Calculated properties

Task: estimate the r2SCAN result for CaGe7N10 (space group Pc).
Answer: V/N 14.0 Å^3/atom

Q: What does r²SCAN+rVV10 give for AgCuSnTe₃ (silver copper tin telluride) (space group P2₁/m, #11)?
A: The V/N is 26.0 Å^3/atom.

Task: estimate the r²SCAN+U result for AgCoF₃ (silver cobalt fluoride) (space group P-1, #2).
Answer: V/N 13.9 Å^3/atom

Q: What does r²SCAN+rVV10 give for C₆H₆Br₂ (space group P3₂21, #154)?
A: The V/N is 12.7 Å^3/atom.

Q: What does r2SCAN give for LiTlSrO₃ (lithium thallium strontium oxide) (space group P2₁/m, #11)?
A: The V/N is 13.9 Å^3/atom.

Task: estimate the MACE-MPA-0 (machine-learned potential) result for Cu₃BiS₄ (copper bismuth sulfide) (space group P-43m, #215).
Answer: V/N 20.5 Å^3/atom

Q: What does r2SCAN give for ScFe2Ge2 (space group I4/mmm)?
A: The V/N is 15.5 Å^3/atom.

Experiment gives C18H14O2S2 (P-1) at ambient pressure a volume of 10.94 Å³/atom (293 K, diffraction).
Task: estimate the rVV10 result for C₁₈H₁₄O₂S₂ (space group P-1, #2) (at 4 GPa).
Answer: V/N 8.7 Å^3/atom

Q: What does r²SCAN+U give for Ba2MgFe2B2P4O18 (space group P1)?
A: The V/N is 12.1 Å^3/atom.

Q: What does r2SCAN give for the Pd-Au-In compound PdAuIn₂ (space group P-3m1, #164) (-1.5% biaxial strain in the (0001) plane)?
A: The V/N is 20.9 Å^3/atom.

Task: estimate the rev-vdW-DF2 result for InBiSb2S3Te3 (space group Cm) (Cm order with 67% unlike pairs).
Answer: V/N 28.8 Å^3/atom

Measurements on Li2B4O7 (I41cd) find a volume of 8.89 Å³/atom (diffraction).
Task: estimate the vdW-DF-cx result for Li2B4O7 (space group I41cd).
Answer: V/N 8.9 Å^3/atom

Task: estimate the r2SCAN result for B20 PtAl (space group P2₁3, #198) (+3.6% uniaxial strain along [111]).
Answer: V/N 14.7 Å^3/atom

Task: estimate the PBEsol+SOC result for LaAlF₆ (lanthanum aluminum fluoride) (space group Fm-3m, #225).
Answer: V/N 17.6 Å^3/atom

Task: estimate the HSE06 result for Si2CS2 (space group I-4m2).
Answer: V/N 18.6 Å^3/atom

Task: estimate the r2SCAN result for Ta5Ga3 (space group I4/mcm).
Answer: V/N 16.6 Å^3/atom